{"formula": "BiCu2O4 (211)", "sg": "I41/a, No. 88", "case": "top layer Cu, then O, from the bulk band edges", "xc": "HSE06", "surface electron affinity [eV]": 4.50}
{"formula": "Cu2MgSnSe4", "sg": "P-42m", "xc": "r2SCAN+SOC", "remark": "The undoped crystal's own electrons and holes change the coefficient by 10 μV/K or more up to 10²⁰ per cm³ at 300 K, up to 10²¹ at 600 K and up to 10²¹ at 900 K, and the second set's often at heavier doping and lower temperature too. Those values, of which some even have their sign reversed, hang on the overlap, and on giving electrons and holes the same relaxation time. r2SCAN can close a real gap. HSE06 gives these bands a gap of 0.40 eV", "undoped Seebeck coefficient with scattering by density of states (300 K) [μV/K]": -97, "undoped Seebeck coefficient with scattering by density of states (600 K) [μV/K]": -73, "undoped Seebeck coefficient with scattering by density of states (900 K) [μV/K]": -62}
{"formula": "Ga2Se3", "sg": "P6122", "xc": "r2SCAN+rVV10", "electron density of states mass [m_e]": 0.18, "effective density of conduction states at 300 K [per cm³]": 1.9e+18, "distance to the next conduction band [eV]": 0.10, "hole mass [m_e]": 0.96, "hole density of states mass [m_e]": 1.0, "effective density of valence states at 300 K [per cm³]": 2.5e+19}
{"formula": "SrYAuTeSe2", "sg": "Cmcm, No. 63", "xc": "r2SCAN+rVV10", "hole mass (along a) [m_e]": 0.21, "hole mass (along c) [m_e]": 0.94, "hole mass (along b) [m_e]": 7.7}
{"formula": "Zn2SeTe", "sg": "R3m, No. 160", "xc": "HSE06", "calculated band gap [eV]": 1.53, "measured": "ZnSe0.5Te0.5 (alloy, F-43m): band gap = 2.3 eV"}
{"formula": "C16H13Cl3N2O3S", "sg": "P-1, No. 2", "xc": "r2SCAN+rVV10", "mean Bader charge (C) [e]": 0.32, "mean Bader charge (H) [e]": 0.09, "mean Bader charge (O) [e]": -1.19, "mean Bader charge (N) [e]": -1.29, "mean Bader charge (S) [e]": 0.32, "mean Bader charge (Cl) [e]": -0.17}
{"formula": "Au3IrOF4", "sg": "P-1", "xc": "r²SCAN", "volume [Å³/atom]": 15.3}
{"formula": "Sc3CoCu2", "sg": "P4/mmm, No. 123", "xc": "WC", "density of states within about 0.2 eV of the Fermi level [states/eV per atom]": 0.715, "spin polarisation near the Fermi level [%]": 0.00, "largest spin moment on one atom [μB]": 0.485}
{"formula": "Zr4GaSn", "sg": "P4/mcc", "xc": "r²SCAN", "remark": "metallic, and in good metals electrons carry most of the heat", "bulk over shear modulus": 1.62, "longitudinal sound speed [km/s]": 5.32, "transverse sound speed [km/s]": 3.10, "mean sound speed [km/s]": 3.44, "Debye temperature [K]": 367, "minimum lattice thermal conductivity [W/(m K)]": 0.83}
{"formula": "amorphous Ge32Sb16Se31Te21", "xc": "r2SCAN+rVV10", "remark": "a learned potential made the glass", "mean Born charge (Ge) [e]": 2.16, "mean Born charge (Sb) [e]": 2.43, "mean Born charge (Se) [e]": -2.25, "mean Born charge (Te) [e]": -1.81}
{"formula": "Au3Sn2Bi2", "sg": "C2/m", "xc": "r2SCAN+rVV10", "mean Bader charge (Au) [e]": -0.73, "mean Bader charge (Sn) [e]": 0.67, "mean Bader charge (Bi) [e]": 0.43}
{"formula": "La2Rh3C2", "sg": "P2/m, No. 10", "xc": "r²SCAN", "volume [Å³/atom]": 17.9}
{"formula": "chalcopyrite CuGaS2", "sg": "I-42d, No. 122", "case": "-3.6% biaxial strain in the (110) plane, other dimensions held", "xc": "HSE06", "calculated smallest direct gap [eV]": 2.523, "measured": "unstrained CuGaS2 (I-42d): band gap = 2.33 eV"}
{"formula": "PtSi (101) contact on MgTe (11-20)", "xc": "r2SCAN+rVV10 with HSE06 band edges", "remark": "this method failed a lab check: a barrier's change between two metals on one substrate", "electron barrier [eV]": 1.73, "hole barrier [eV]": 1.38}
{"formula": "MnSbSe2Cl", "sg": "C2/m, No. 12", "xc": "r2SCAN+rVV10", "net magnetic moment [μB/atom]": 0.00}
{"formula": "C6H7N3O3", "sg": "P212121, No. 19", "xc": "r2SCAN+rVV10", "volume [Å³/atom]": 8.9, "measured": "volume = 9.69 Å³/atom (298 K, diffraction)"}
{"formula": "KNdSiS4", "sg": "P21, No. 4", "xc": "r2SCAN+rVV10", "remark": "without LO-TO splitting", "highest zone-center phonon frequency [cm-1]": 567}
{"formula": "monoclinic ZnWO4 (011)", "case": "top layer O, then Zn", "xc": "r²SCAN", "tensile surface stress averaged over directions [N/m]": 0.4}
{"formula": "Cs2MoBr6", "sg": "Fm-3m, No. 225", "case": "neutral interstitial He atom, 36-atom cell", "xc": "r2SCAN+D3(BJ)-ATM", "density of states within about 0.4 eV of the Fermi level [states/eV per atom]": 0.417, "spin polarisation near the Fermi level [%]": 99.88, "net spin moment of the cell [μB]": 8, "largest spin moment on one atom [μB]": 1.708}
{"formula": "YNiZn11", "sg": "P-1, No. 2", "xc": "MS1", "density of states within about 0.4 eV of the Fermi level [states/eV per atom]": 0.344}
{"formula": "La3RuAl3Ge2", "sg": "P-62m, No. 189", "xc": "r²SCAN", "resistivity times mean free path along worst axis [×10⁻¹⁶ Ω m²]": 36.5}
{"formula": "Bi2MnSnO6", "sg": "R3, No. 146", "xc": "r2SCAN+U", "mean electron effective mass [m_e]": 0.96}
{"formula": "Y2Co2GeC", "sg": "Immm, No. 71", "xc": "r²SCAN", "field gradient Vzz (Ge) [×10²¹ V/m²]": -13.2, "field gradient's asymmetry (Ge)": 0.67, "quadrupole coupling size (Ge) [MHz]": 62.4, "highest NQR line (Ge) [MHz]": 10.0, "field gradient Vzz (C) [×10²¹ V/m²]": -2.61, "field gradient's asymmetry (C)": 0.29}
{"formula": "Sb3SeS3", "sg": "P-1", "case": "holes", "xc": "HSE06+SOC", "Seebeck coefficient at 300 K (doping 1e+18 per cm³) [μV/K]": -1, "Seebeck coefficient at 300 K (doping 1e+19 per cm³) [μV/K]": -1, "Seebeck coefficient at 300 K (doping 1e+20 per cm³) [μV/K]": -1, "Seebeck coefficient at 300 K (doping 1e+21 per cm³) [μV/K]": -4}